First-principles data

tetragonal AuNiLaSi2 (space group I-4m2) was studied in DFT-r2SCAN, where its bulk modulus equals 125 GPa.
Within DFT-r2SCAN, tetragonal Co3Fe2Mn (space group P4/mmm) is found to have a bulk modulus of 207 GPa.
orthorhombic MoZrSc2O8 (space group Cmmm) was studied in DFT-r2SCAN, where its bulk modulus equals 195 GPa.
Within r²SCAN+rVV10, orthorhombic tetraindium tritelluride (space group Pnnm) is found to have a bulk modulus of 31 GPa.
YW3B4 (space group Pmm2) was studied in DFT-r2SCAN, where its bulk modulus equals 232 GPa.
tetragonal SnGa3Pt12 (space group P4/mmm) was studied in DFT-r2SCAN, where its bulk modulus equals 235 GPa.
V3WCr2 (space group P4/mmm) was studied in DFT-r2SCAN, where its bulk modulus equals 161 GPa.
Within DFT-PBEsol, FeIr2Ga3 (space group P4/mmm) is found to have a bulk modulus of 232 GPa.
Within PET-OMat-S (machine-learned potential), Hf2MnCo3 (space group R-3m) is found to have a bulk modulus of 164 GPa.
monoclinic TiCuGd2O6 (space group P21/c) was studied in r²SCAN+U, where its bulk modulus equals 169 GPa.
Ca8P5Se (space group I-4) was studied in DFT-r2SCAN, where its bulk modulus equals 52 GPa.
YCoSi (space group P4/nmm) was studied in DFT-r2SCAN, where its bulk modulus equals 96 GPa.
Within DFT-r2SCAN, hexagonal ordered Mg2RhGa0.5Al0.5 (space group P-6m2) is found to have a bulk modulus of 88 GPa.
In the lab, In2S3 (I41/amd) shows a bulk modulus of 63 GPa (powder, high-pressure X-ray diffraction). orthorhombic indium sulfide (space group Pbcn) was studied in DFT-PBEsol, where its bulk modulus equals 81 GPa.
Within PET-OMat-S (machine-learned potential), ZrRu3Si2 (space group P6/mmm) is found to have a bulk modulus of 201 GPa.
Within DFT-PBEsol, cubic ordered Si0.75Ge0.25C (space group P-43m) is found to have a bulk modulus of 212 GPa.
Within DFT-r2SCAN, PmCuOSe (space group P4/nmm) is found to have a bulk modulus of 88 GPa.
tetragonal AuZr2ScN (space group P4/mmm) was studied in DFT-r2SCAN, where its bulk modulus equals 158 GPa.
Within DFT-r2SCAN, orthorhombic Co4Mn2YGe6 (space group Cmmm) is found to have a bulk modulus of 128 GPa.
Within r²SCAN+U+rVV10, orthorhombic Ag2Ba2O5 (space group Pna21) is found to have a bulk modulus of 39 GPa.
monoclinic SnBaS2 (space group Pm) was studied in r²SCAN+rVV10, where its bulk modulus equals 43 GPa.
orthorhombic Si2O3Se (space group Ima2) was studied in r²SCAN+rVV10, where its bulk modulus equals 28 GPa.
Within r²SCAN+U, flinkite (Mn3AsO8H4) is found to have a bulk modulus of 66 GPa.
Within DFT-r2SCAN, rhombohedral Pd3Ca2As (space group R-3m) is found to have a bulk modulus of 96 GPa.